Computed values

wurtzite ZnSe (P63mc), +1% biaxial strain in the (11-20) plane by r²SCAN => direction-averaged lattice contribution to the thermal conductivity at room temperature 15.67 W/mK, basal-plane (⊥ c) lattice thermal conductivity at room temperature 15.43 W/mK, lattice thermal conductivity κL along c at room temperature 16.15 W/mK, isotopically pure lattice thermal conductivity κ_pure at room temperature, averaged over x, y and z 16.66 W/mK [observed: unstrained ZnSe (F-43m): thermal conductivity = 19 W/(m K) (300 K), thermal conductivity = 18 W/(m K) (polycrystal, CVD); unstrained ZnSe (cubic, F-43m): thermal conductivity = 18 W/(m K) (single crystal)]